* CoNi [Pm3̄m, no. 221]: PBEsol DOS within ~0.2 eV of EF 1.794 states/eV per atom, avg. Fermi velocity vF 2.211 10⁵ m/s, spin polarization near EF -79.25 %, maximum site-projected spin moment 1.694 μB [measured: CoNi (alloy, Fm-3m): ordered moment = 1.8 μB (for Co, neutron diffuse scattering)]
* Sc5TiN6 [C2/m]: r2SCAN imaginary dielectric function ε2 (interband only) at 0.5 eV 4.8, imaginary dielectric function ε2 (interband only) at 0.75 eV 1.3, imaginary dielectric function ε2 (interband only) at 1 eV 0.59, imaginary dielectric function ε2 (interband only) at 1.25 eV 0.31, imaginary dielectric function ε2 (interband only) at 1.5 eV 0.15, imaginary dielectric function ε2 (interband only) at 2 eV 0.45
* BaCaCu₂Si₂ [P3̄m1, no. 164]: r2SCAN reflectance trough wavelength 400 nm, reflectance at the dip minimum 20 %
* CsFePaO5 [C2/c]: HSE06 largest absolute integrated magnetization in any Fe atomic sphere 3.12 μB